First-principles data

| Compound | Space group | Case | Theory | Remark | Result | lab value |
|---|---|---|---|---|---|---|
| Ca₂AgZn₂ | Immm | - | r²SCAN | - | lowest zone-center optical phonon frequency (negative if imaginary) 75.12 cm⁻¹; e-ph coupling constant 0.354; electronic mean free path at T = 300 K 9.246 nm | - |
| wurtzite-derived Zn₃WN₄ | - | - | HSE | - | calculated min. direct gap 4.04 eV; calculated band gap in the presence of spin-orbit coupling 3.83 eV; density 7.36 g cm⁻³; ΔE vs. competing phases -126 meV per atom | band gap 4.0 eV (powder, diffuse reflectance) |
| Dy₂O₃ | P3̄m1 | - | GW (G₀W₀@r²SCAN) | 4f levels left out | calculated min. direct gap 6.47 eV; Z(VBM) 0.78; Z(CBM) 0.84 | Dy2O3 (Ia-3): band gap 4.9 eV |
| Ba(ClO₃)₂·H₂O | C2/c | potassium at the barium position | r²SCAN with HSE06 band edges | further charges may be stable | zero-phonon line for electron capture in charge state 0 5.33 eV; E_rel (e⁻ capture at q = 0) 1.19 eV; ⟨ħω⟩ (e⁻ capture, initial q = 0) 188 meV; classical barrier for nonradiative electron capture in the 0 charge state 3.60 eV; luminescence peak if a centre of charge 0 captures an electron radiatively 4.14 eV | - |
| BiSiTe₃ | R3̄ | - | HSE06+D3 | - | calculated VBM–CBM gap 1.07 eV | band gap 0.25 eV (infrared absorption edge) |
| Sc₂MnIr₃ | P6₃/mmc | - | r²SCAN | - | largest sphere-integrated spin magnetisation 3.21 μ_B; energy difference E_non-AM − EAM between the most stable non-altermagnetic and altermagnetic orders -80 meV per magnetic atom | - |
| a-(HfO₂)₀.₇₈(WO₃)₀.₂₂ | - | - | r²SCAN+rVV10 | a learned potential made the glass | density 8.28 g cm⁻³ | - |
| Hf₂TaTiO₈ | C222 | - | HSE | doubtful: the run may have ended in a false, metastable or unconverged electronic or spin state | calculated VBM–CBM gap 1.50 eV | - |
| C40 CrSi2 | P6222 | - | r²SCAN | - | occupation n_3d per Cr atom 5.6; barycentre of the filled part of the Cr 3d band referenced to the valence band edge Ev -2.35 eV; occupation n_3p per Si atom 2.7; barycentre of the filled part of the Si 3p band referenced to the valence band edge Ev -5.52 eV | - |
| Y5Nb2O12 | C2/m | +2% biaxial strain in the (001) plane | r²SCAN | - | unit cell dimension a 12.60 angstrom; unit cell dimension b 5.979 angstrom; c-axis length 7.282 angstrom; density 5.236 g cm⁻³; average nearest-neighbor distance 2.138 angstrom; smallest first-neighbour distance of yttrium 2.236 angstrom | - |
| Ag₄Ni₃Sb₂O₁₀ | C2/m | 121Sb nuclear gamma resonance (NGR) spectrum | r²SCAN | - | Sb IS vs. InSb 6.94 mm/s; quadrupolar coupling constant at the Sb nucleus -2.85 mm/s; electric field gradient Vzz at Sb 6.50 ×10²¹ V/m²; Sb-site field-gradient asymmetry parameter 0.14 | - |
| PtCu₂Sn₈ | C2/m | - | r²SCAN | - | ε′(633 nm) -14; imaginary part of the dielectric constant at a wavelength of 633 nm 29 | - |
| Y₃Ir₇B₂ | R3̄m | - | r²SCAN | - | bandwidth of hyperbolic dispersion 0.00 eV; average imaginary part of the interband relative permittivity (800–2500 nm) 51 | - |
| AgZn₂GaS₄ | I4̄2m | - | HSE | - | phonon thermal conductivity in the direction of highest conductivity at 300 K from HSE06 Boltzmann transport calculations 5.93 W/(m·K) | - |
| Sr₂NiFeO₆ | Fm3̄m | - | r²SCAN+U | - | highest pure quadrupole resonance frequency of oxygen 2.74 MHz | - |
| SrNi₂(PO₄)₂ | P1̄ | - | r²SCAN+U | - | u_rms(P) along a at 298 K 0.063 angstrom; rms displacement of P along the b axis at 298 K 0.075 angstrom; √⟨u_c²⟩ of P at 298 K 0.071 angstrom; u_rms(O) along a at 298 K 0.086 angstrom; rms displacement of O along the b axis at 298 K 0.095 angstrom; √⟨u_c²⟩ of O at 298 K 0.091 angstrom | - |
| Ba₄LaSe₅ | I4/mmm | - | r²SCAN+rVV10 | - | calculated VBM–CBM gap 0.00 eV | - |
| hexagonal elpasolite Cs2NaAlF6 | R-3m | - | r²SCAN | - | √⟨u_c²⟩ of F at 298 K 0.121 angstrom; 298 K rms displacement ⟨u_⊥c²⟩^(1/2) of fluorine atoms 0.121 angstrom | - |
| Tl₃VO₄ | Imm2 | +0.75% strain applied along the [100] axis | HSE | - | calculated minimum direct energy gap 3.590 eV | - |
| Li2PO2N | Cmc21 | - | r²SCAN | - | bulk-to-shear modulus ratio 1.49; longitudinal acoustic velocity 8.25 km s⁻¹; transverse sound velocity 4.91 km s⁻¹; average sound velocity 5.44 km s⁻¹; Debye characteristic temperature 764 K; lower limit of lattice thermal conductivity 2.2 W/(m·K) | - |
| SrIn₄Se₇ | Pmn2₁ | - | r²SCAN+rVV10 | - | density of states effective mass for electrons 0.20 mₑ; effective density of states in the conduction band at 300 K 2.2e+18 cm^-3; energy distance from the lowest conduction band to the next 0.45 eV; effective hole mass 1.3 mₑ; mh* (DOS) 2.2 mₑ; effective density of states at the valence band edge at 300 K 8.1e+19 cm^-3 | - |
| Fe₃As₂O₈ | P1̄ | (001) in-plane biaxial strain of +2%, no out-of-plane cell relaxation | HISS | - | calculated VBM–CBM gap 3.68 eV | - |
| Ba₅Ge₂Sb | I4/mcm | - | r²SCAN | - | G 17.5 GPa; elastic modulus (E) 43.3 GPa; Poisson's coefficient ν 0.24; density 5.02 g cm⁻³; bulk modulus 27.3 GPa; universal anisotropy factor AU 0.22 | - |
| Na₂CaMgSb₂ | Pmc2₁ | - | r²SCAN+rVV10 | - | volume 27.6 Å³ per atom | - |
| rock-salt NaBr | Fm-3m | - | HSE06+D3 | - | aggregate shear modulus 15.1 GPa; effective isotropic Young modulus Y 37.8 GPa; Poisson's ratio (polycrystalline average) 0.252; elastic stiffness c11 57.6 GPa; elastic stiffness c12 9.3 GPa; elastic stiffness c13 9.3 GPa | shear modulus 11 GPa (cubic, 293 K, polycrystalline average calculated from single-crystal elastic data), Young's modulus 30 GPa (polycrystal, 298 K), Poisson's ratio 0.264 (rock salt, 295 K, Hill average of single-crystal constants, ultrasonic pulse), C11 39.7 GPa (cubic, single crystal, 300 K), C12 10.01 GPa (300 K) |
| NiPt3Cu12 | P4/mmm | - | r²SCAN | - | imaginary part of the interband dielectric function at 3 eV 10; imaginary part of the interband dielectric function at 5 eV 5.2 | - |
| Ba₃In₄Bi₄ | Immm | - | r²SCAN+rVV10 | - | ΔEf -0.65 eV per atom | - |
| RbGaThBr6 | P-31c | - | r²SCAN+rVV10 | - | E_hull 86 meV per atom; cohesive energy per atom 3.76 eV per atom; density 4.04 g cm⁻³; E_form (SOC) -1.630 eV per atom | - |
| ordered InSb₀.₆As₀.₄ | C2 | - | HSE | - | calculated minimum direct energy gap 0.262 eV | InSb0.6As0.4 (alloy, F-43m): optical gap 0.1 eV (298 K, approximate composition of gap minimum; may be raised by Moss-Burstein shift, optical absorption) |
| Ta₂Ru₃Sn₂ | R3m | - | HSE06+SOC | - | 600 K conductivity-to-relaxation-time ratio (undoped) 0.0018 ×10¹⁸ per Ω m s; 900 K conductivity-to-relaxation-time ratio (undoped) 0.053 ×10¹⁸ per Ω m s | - |
| GeNb₃O₆ | P6₃/mcm | - | r²SCAN | - | ΔEf -2.22 eV per atom | - |
| wurtzite CuI | P6₃mc | - | r²SCAN+rVV10 | - | G 15.5 GPa; elastic modulus (E) 41.9 GPa; Poisson's coefficient ν 0.35; density 5.92 g cm⁻³; bulk modulus 47.2 GPa; universal anisotropy factor AU 0.35 | CuI (F-43m): bulk modulus 35.5 GPa; CuI (marshite, F-43m): density 5.63 g/cm³ |